Computed values

MgScCuTe3 (P21/m, monoclinic) by r2SCAN+rVV10 → formation energy per atom -0.9 eV per atom
MgZnTe2 (Pmc21, orthorhombic) by r2SCAN+rVV10 → energy above the convex hull 21 meV atom⁻¹, cohesive energy per atom 2.89 eV per atom, crystal density 4.66 g/cm³, formation energy per atom including spin-orbit coupling -0.752 eV per atom
Zr2Rh5InB2 (P4/mbm, tetragonal) by r2SCAN → indium 5p occupation number per atom 2.3, mean energy of the filled indium 5p states measured from the Fermi level -3.75 eV, boron 2p occupation number per atom 2.4, mean energy of the filled boron 2p states measured from the Fermi level -4.73 eV
La2BiInO7 (Imma) by r2SCAN → splitting of the top two valence bands 0.32 eV
VCoRuIr (Pmmm, orthorhombic) by r2SCAN → CIELAB lightness L* 87, a* coordinate in CIELAB color space -1, CIELAB b* 0.00, CIELAB chroma C* 1
CaSc2O4 (Fd-3m, cubic) by r2SCAN + SOC → r2SCAN gap with SOC 4.31 eV
TlTbSe2 (R-3m, rhombohedral) by r2SCAN+rVV10 (remark: 4f moments left out) → net magnetic moment μ 0.0 Bohr magnetons per atom
tetragonal LaVO4 (I41/amd) by PBEsol (remark: without LO-TO splitting) → highest Γ-point phonon frequency 869 cm-1 [observed: LaVO4 (P21/c): highest zone-centre phonon = 882 cm⁻¹ (single crystal, polarized Raman)]